Calculations on SmBiNi2O6 [#146] with r2SCAN+U shifted to the HSE06 gap yield a refractive index at long wavelengths of 2.27, an electronic permittivity of 5.14, a refractive index at 589 nm of 2.45, a birefringence at long wavelengths of 0.124, a birefringence at 589 nm of 0.175 and an onset of direct absorption at 1 per μm of 2.37 eV. With r2SCAN+U, we obtain for FrCrVF6 [#74] a formation energy of -3.10 eV/atom. Calculations on CoNi6Cu2 [#187] with r2SCAN yield a volume of 10.8 Å³/atom. Calculations on Rb2Hg2CrBr4 [#139] with HSE06 yield a calculated least direct gap of 2.02 eV and a calculated band gap with spin-orbit coupling of 1.87 eV. With PET-OMat-S (machine-learned potential), we obtain for CsPbCO3F [#187] (+1.5% biaxial strain in the (0001) plane, other dimensions held) (remark: without LO-TO splitting) a highest zone-center phonon of 1377 cm-1. In experiments on unstrained CsPbCO3F (P-6m2), the highest zone-centre phonon is 1407 cm⁻¹ (vibrational spectroscopy). With r2SCAN + SOC, we obtain for half-Heusler HoPtBi (remark: The undoped crystal's own electrons and holes change the coefficient by 10 μV/K or more up to 10¹⁹ per cm³ at 300 K, up to 10²⁰ at 600 K and up to 10²⁰ at 900 K, and the second set's often at heavier doping and lower temperature too. Those values, of which some even have their sign reversed, hang on the overlap, and on giving electrons and holes the same relaxation time. In the DFT code and without spin-orbit coupling, HSE06 gives these bands no gap) a undoped Seebeck coefficient (300 K) of -64 μV/K, a undoped Seebeck coefficient (600 K) of -61 μV/K and a undoped Seebeck coefficient (900 K) of -58 μV/K. Calculations on YFe2GeC [#63] with r2SCAN yield a nearest neighbours (Fe–C) of 1.82 Å, a nearest neighbours (Fe–Ge) of 2.43 Å and a nearest neighbours (Y–C) of 2.59 Å. With Boltzmann equation in PET-OMat, on a structure that the potential relaxed and DFT didn't, we obtain for ZnMo2F8 [#2] (temperature: 300) a share of the lattice thermal conductivity that is tunnelling between modes at 300 K by the Boltzmann equation in a learned potential of 17.04 %, a share of the heat-carrying phonons' scattering that is by four-phonon collisions at 300 K by the Boltzmann equation in a learned potential of 23.1 %, a free path beyond which half of the heat is carried at 300 K by the Boltzmann equation in a learned potential of 9.0 nm, a lattice thermal conductivity along a at 300 K by the Boltzmann equation in a learned potential of 2.59 W/(m K), a lattice thermal conductivity along b at 300 K by the Boltzmann equation in a learned potential of 2.16 W/(m K) and a lattice thermal conductivity along c at 300 K by the Boltzmann equation in a learned potential of 1.49 W/(m K). With r2SCAN+rVV10 with HSE06 band edges, we obtain for a F-on-S substitution in NbS4 [#15] (site 8f at 0.23 0.31 0.76) (remark: further charges may be stable) an emission width at 300 K (electron capture at charge 0) of 0.23 eV. With r2SCAN + SOC, we obtain for Fe4Ni5Pt2 [#12] a magnetic anisotropy constant of 0.68 MJ/m³, a magnetic anisotropy energy of 0.063 meV per magnetic atom, a magnetic anisotropy field of 1.2 T, a magnetic hardness parameter of 0.65, a bound on the energy product of 408 kJ/m³ and a spin magnetisation of 1.43 T. Calculations on CsLiTeBr4Cl2 [C2] (at 4 GPa) with GW (G0W0 from r2SCAN) yield a calculated smallest direct gap of 4.023 eV. Calculations on Fe3TiSn2(PO4)6 [R3] with r2SCAN+U yield an elastic constant (C15) of -3.3 GPa.